First-principles data

Compound; Symmetry; Functional; Result; lab value
Ni15Zn4Sn; P4/mmm; r2SCAN; "saturation magnetic polarisation J_s 0.32 T; spin polarization at E_F -60 %"; -
orthorhombic Zr-Cu-Zn compound Zr6Cu5Zn; Immm, no. 71; r2SCAN; "saturation magnetic polarisation J_s 0.24 T; spin polarization at E_F -25 %"; -
cubic MnCoRhSb (manganese cobalt rhodium antimonide); F-43m, no. 216; r2SCAN; "saturation magnetic polarisation J_s 1.19 T; spin polarization at E_F 100 %"; MnCoRhSb (alloy, F-43m): saturation moment per atom 1.375 μB (5 K, SQUID magnetometry)
Ti2VTe4; C2/m; r²SCAN+rVV10; "saturation magnetic polarisation J_s 0.068 T; spin polarization at E_F -89 %"; -
tetragonal UP2S6; P42/m, no. 84; r²SCAN+rVV10; saturation magnetic polarisation J_s 0.10 T; -
orthorhombic La3CrS6 (lanthanum chromium sulfide); Pnnm, no. 58; r2SCAN; saturation magnetic polarisation J_s 0.15 T; -
Co3Ni2Rh2; C2/m; r2SCAN; "saturation magnetic polarisation J_s 1.28 T; spin polarization at E_F -59 %"; -
CaEu2UN4; I4/mmm; r2SCAN; "saturation magnetic polarisation J_s 1.30 T; spin polarization at E_F 100 %"; -
Ba4In3Sn; Pmm2; r2SCAN; "saturation magnetic polarisation J_s 0.022 T; spin polarization at E_F -15 %"; -
La6CuSn2; P-62m; r2SCAN; "saturation magnetic polarisation J_s 0.058 T; spin polarization at E_F 52 %"; -
hexagonal ScCr2B6 (scandium chromium boride); P6/mmm, no. 191; r2SCAN; "saturation magnetic polarisation J_s 0.52 T; spin polarization at E_F 42 %"; -
tetragonal CaCeH5 (calcium cerium hydride); I41md, no. 109; r2SCAN; "saturation magnetic polarisation J_s 0.14 T; spin polarization at E_F 81 %"; -